## LaCoIr2Ga4 (R-3m, no. 166)
r2SCAN results
Ir 5d PDOS per atom integrated over occupied states: 8.1
Ir 5d-band center vs. EF (occupied states): -2.89 eV
Ga 4s PDOS per atom integrated over occupied states: 1.1
Ga 4s-band center vs. EF (occupied states): -7.16 eV
Ga 4p PDOS per atom integrated over occupied states: 2.1
Ga 4p-band center vs. EF (occupied states): -3.83 eV

## Sr6NiIr (C2/m, no. 12)
r2SCAN+rVV10 results
logarithmic volume derivative of the magnetic moment: 3.59
K: 17.1 GPa

## Tl2SnCd2Te4 (C2/m)
MS0 results
remark: doubtful: it includes the strain energy of another functional's geometry
enthalpy of formation: -0.3 eV per atom

## La4CoInSn (Cmcm, no. 63)
r2SCAN results
cell volume per atom: 32 Å³/atom

## CaF2-type nickel disilicide, (110) in-plane biaxial strain of +1.5%
PBEsol results
cell volume per atom: 13 Å³/atom
experiment: unstrained NiSi2 (Fm-3m): volume 13.17 Å³/atom (diffraction)

## BaTm2Se4 (Pnma, no. 62)
r2SCAN+rVV10 results
hole effective mass along a: 0.33 m0
effective mass of holes in the c direction: 1.4 m0
hole effective mass along the b axis: 2.0 m0

## Mn2NiGa (P4/nmm, no. 129)
r2SCAN results
ρ: 7.64 g cm⁻³
E_compound − E_competing phases: -6 meV/atom
DOS(EF): 0.41 per eV per atom

## Sc2Ga8Al (P4/mmm)
r2SCAN results
electric field gradient (EFG) Vzz at scandium nuclei: 0.79 ×10²¹ V/m²
ηQ(Sc): 0.00
Sc NQCC (absolute value): 4.22 MHz
highest nuclear quadrupole resonance frequency of scandium: 0.904 MHz
electric field gradient (EFG) Vzz at aluminum nuclei: 0.68 ×10²¹ V/m²
ηQ(Al): 0.00

## YScAu (P-62m)
r2SCAN results
remark: metallic, and in good metals electrons carry most of the heat
ratio of bulk modulus to shear modulus: 3.46
longitudinal acoustic velocity: 3.84 km/s
S-wave velocity VS: 1.75 km/s
mean sound speed: 1.98 km/s
Debye characteristic temperature: 204 K
theoretical minimum κL: 0.49 W/m·K

## LaLuO3 (Pnma)
HSE06 results
magnetization M: 0.0 Bohr magnetons per atom

## double perovskite Ba2DySbO6, W dopant on a Sb site (W_Sb)
r2SCAN with HSE06 band edges results
remark: further charges may be stable
luminescence band width at 300 K for capture of a hole by the defect with charge 0: 0.70 eV

## Hf4S7Se, 2D slab
r2SCAN results
valence band maximum below the vacuum level: 6.4 eV

## Mn3Ir25 (R3)
r2SCAN results
computed bandgap: 0.0 eV

## LiLaTe2 (R-3m)
optB88-vdW results
computed smallest valence-to-conduction band gap at the same k-point: 1.942 eV

## Ni3PtAl4 (R3, no. 146)
r2SCAN results
volume-normalised absorption cross-section of a small spherical particle in water over 400–700 nm: 12 μm²/μm³
volume-normalised absorption cross-section of a small spherical particle in water over 700–1350 nm: 5.1 μm²/μm³

## corundum-type Mg4Ta2O9, Li dopant on a Mg site (Li_Mg), 4d (1/3, 2/3, z) with z = 0.31
r2SCAN with HSE06 band edges results
zero-phonon line for electron capture in charge state 0: 4.51 eV
dFC (electron capture, initial charge state 0): 1.51 eV
avg. phonon energy (e⁻ capture at q = 0): 62 meV
lower-bound estimate of the Huang–Rhys parameter S for electron trapping in charge state 0: 24.2
classical nonradiative multiphonon (NMP) barrier for electron capture in charge state 0: 1.50 eV
PL peak position for radiative electron capture by the 0 charge state: 3.01 eV